Computed values

formula  space group  case  method  remark  result  observed
O7 Ru1 Sm3  Amm2  -  r2SCAN  -  bulk modulus K 127 GPa  -
α-lithium iodate  -  -  r2SCAN  -  Frohlich constant for electrons 2.34; stabilisation energy of the electron polaron 160 meV; electron polaron effective mass 1.6 m₀; average energy of the polar longitudinal-optic modes 66 meV  -
K3AuGe4  Pmmn  electrons  r2SCAN with spin–orbit coupling  The undoped crystal's own electrons and holes change the coefficient by 10 μV/K or more up to 10¹⁹ per cm³ at 900 K, and the second set's often at heavier doping and lower temperature too. Those values hang on the gap, and on giving electrons and holes the same relaxation time. r2SCAN usually makes a gap too narrow. HSE06 gives these bands a gap of 1.13 eV  thermoelectric power at 300 K and a carrier density of 1e+18 cm⁻³ -504 uV/K; thermoelectric power at 300 K and a carrier density of 1e+19 cm⁻³ -310 uV/K; thermoelectric power at 300 K and a carrier density of 1e+20 cm⁻³ -144 uV/K; thermoelectric power at 300 K and a carrier density of 1e+21 cm⁻³ -39 uV/K  -
Ag1 Au1 Ba1 Sb2  I-4m2  -  r2SCAN+rVV10  -  abs. cross section per particle volume (small sphere in water, 400–700 nm) 14 μm²/μm³; abs. cross section per particle volume (small sphere in water, 700–1350 nm) 4.6 μm²/μm³  -
Fe1 Os1 Y1  Imma  -  r2SCAN  -  magnetocrystalline anisotropy field from self-consistent r2SCAN calculations 30.5 T; self-consistent r2SCAN magnetic hardness parameter 5.24; theoretical limit of the maximum energy product (self-consistent r2SCAN) 61 kJ/m³; magnetic polarization (J = μ_0M) from r2SCAN 0.55 T  -
As1 Sr1  P-62m  -  r2SCAN+rVV10 and r2SCAN  -  Frohlich constant for electrons 0.723; stabilisation energy of the electron polaron 17 meV; electron polaron effective mass 0.26 m₀; valence-band Fröhlich constant 0.956; binding energy E_pol of a hole polaron 22 meV; effective mass of the hole polaron 0.70 m₀  -
AlAs  P42/mnm  -  PET-OMAD-S (machine-learned potential)  -  V/N 24.0 Å³/atom  AlAs (F-43m): volume 22.67 Å³/atom (diffraction)
amorphous Si-Zr-O (cation ratio Si:Zr = 90:10)  -  -  r2SCAN+rVV10  a learned potential made the glass; the cells have voids; this method failed its lab check; its conductivities tend to be low  Allen-Feldman thermal conductivity at 600 K 1.05 W/mK  -
β-selenium(IV) oxide (110) surface  -  -  r2SCAN+rVV10  -  surface ionization potential (IP) 7.78 eV  -
Bi1 Se4 Sr3  I4/mmm  -  r2SCAN+rVV10  -  E_f -1.80 eV/atom  -
MgAlON  Pca21  electrons  r2SCAN with spin–orbit coupling  -  thermoelectric power at 600 K and a carrier density of 1e+18 cm⁻³ -443 uV/K; thermoelectric power at 600 K and a carrier density of 1e+19 cm⁻³ -250 uV/K; thermoelectric power at 600 K and a carrier density of 1e+20 cm⁻³ -91 uV/K  -
SrAuGa  P-6m2  -  r2SCAN  -  density of states at the Fermi level 0.53 per eV per atom  -